{"compound": "La₂Ni₉Al", "space_group": "Cmmm", "method": "DFT (r2SCAN)", "volume [Å³ per atom]": 14.3}
{"compound": "PaUAs₄", "space_group": "P4mm", "method": "DFT (r2SCAN)", "volume [Å³ per atom]": 22.0}
{"compound": "In₂SnI₄", "space_group": "C2/m", "system": "P = 2 GPa", "method": "DFT-PBEsol", "volume [Å³ per atom]": 33.8}
{"compound": "C15 TaV₂", "system": "uniaxial strain ∥ [110]: -1%", "method": "mBEEF", "volume [Å³ per atom]": 14.6, "observed": "unstrained TaV2 (Fd-3m): volume = 15.29 Å³/atom (diffraction)"}